First-principles data

Calculations on CdSiS3 [Pc] with DFT (r2SCAN) yield a volume of 24.3 A^3/atom.
With r2SCAN+rVV10, we obtain for Ba4SnS5 [R-3m] a volume of 31.0 A^3/atom.
With r2SCAN+U, we obtain for cubic perovskite LaCuO3 a volume of 11.4 A^3/atom. Measurements on LaCuO3 (P4/mmm) find a volume of 11.59 Å³/atom (diffraction).
Calculations on Ca2Zn3Sn [Fmmm] with DFT (r2SCAN) yield a volume of 22.5 A^3/atom.
Calculations on Cs3KAg2P2 [Pm] with PET-MAD-S 1.6+D3(BJ) (machine-learned potential) yield a volume of 32.3 A^3/atom.
With PBEsol+D3, we obtain for tiemannite (mercury(II) selenide) (biaxially strained by -1% in the (110) plane) a volume of 27.7 A^3/atom. In experiments on unstrained HgSe (F-43m), the volume is 27.98 Å³/atom (diffraction).
Calculations on BeMgCd2Te2Se2 [Cmm2] with AM05 yield a volume of 27.7 A^3/atom.
Calculations on M'-type lutetium orthotantalate (biaxially strained by -1% in the (100) plane) with DFT (r2SCAN) yield a volume of 11.8 A^3/atom. When unstrained LuTaO4 (P2/c) is measured, the volume is 11.92 Å³/atom (diffraction).
Calculations on C8H10N14O4 [P-1] with HSE06+D3 yield a volume of 10.0 A^3/atom. Measurements on C8H10N14O4 (P-1) find a volume of 9.96 Å³/atom (150 K, diffraction).
With AM05, we obtain for MgPb2ZnTe4 [Pmm2] a volume of 38.5 A^3/atom.
Calculations on Y3FeAl5 [P-62m] with DFT (PBEsol) (remark: not the ground state) yield a volume of 19.7 A^3/atom.
Calculations on AgSn3Se6 [R3] with r2SCAN+rVV10 yield a volume of 25.8 A^3/atom.
Calculations on La2TiNbGe2 [P-4m2] (biaxially strained by +1% in the (001) plane) with DFT (r2SCAN) yield a volume of 23.9 A^3/atom.
Calculations on Mn3Nb6O11 [P-3m1] with r2SCAN+U yield a volume of 12.3 A^3/atom.
Calculations on La3IrIn [P2_1/m] with DFT (r2SCAN) yield a volume of 31.2 A^3/atom.
Calculations on C5H5BO4 [P2_1/c] (biaxially strained by -2.4% in the (001) plane) with rVV10 yield a volume of 9.2 A^3/atom. Measurements on unstrained C5H5BO4 (P21/c) find a volume of 10.04 Å³/atom (100 K, diffraction).
Calculations on VCu3Zn2 [P4/mmm] with DFT (r2SCAN) yield a volume of 12.6 A^3/atom.
Calculations on Fe2CuGe [P4/mmm] with DFT (r2SCAN) yield a volume of 12.3 A^3/atom.
With r2SCAN+rVV10, we obtain for Mg10Al3O4(NH)2(CN2)8F [R3m] a volume of 10.4 A^3/atom.
Calculations on MoNiAu2 [P4mm] with DFT (r2SCAN) yield a volume of 15.2 A^3/atom.
Calculations on BaMg4Pb2Si [P4/mmm] with r2SCAN+SOC yield a volume of 27.0 A^3/atom.
Calculations on KBaBiI6 [P312] with DFT (LDA) yield a volume of 45.6 A^3/atom.
With DFT (r2SCAN), we obtain for Cs2CrClBr5 [I4mm] (biaxially strained by -2.4% in the (001) plane) a volume of 32.5 A^3/atom.
Calculations on NaAlTi7O16 [Pmm2] with B3LYP yield a volume of 13.8 A^3/atom.
Calculations on AgBSe2 [Cc] (at 4 GPa) with DFT (PBEsol) yield a volume of 18.5 A^3/atom.
Calculations on ZrIrPd2 [P4/mmm] with DFT (r2SCAN) yield a volume of 15.8 A^3/atom.
With r2SCAN+D3(BJ)+SOC, we obtain for Hg3ZnSe4 [I-42m] a volume of 27.0 A^3/atom.
With r2SCANh, we obtain for K4Na2PAs [P-6m2] a volume of 31.1 A^3/atom.
With DFT (r2SCAN), we obtain for Au2InSb [P-6m2] a volume of 22.9 A^3/atom.
Calculations on Au5BiF8 [C2/m] with DFT (PBEsol) yield a volume of 16.0 A^3/atom.
With r2SCAN+rVV10, we obtain for Sr2InBiAs [P2_1/m] a volume of 31.3 A^3/atom.
With DFT (r2SCAN), we obtain for Mg5NiAu4 [P4/mmm] a volume of 16.8 A^3/atom.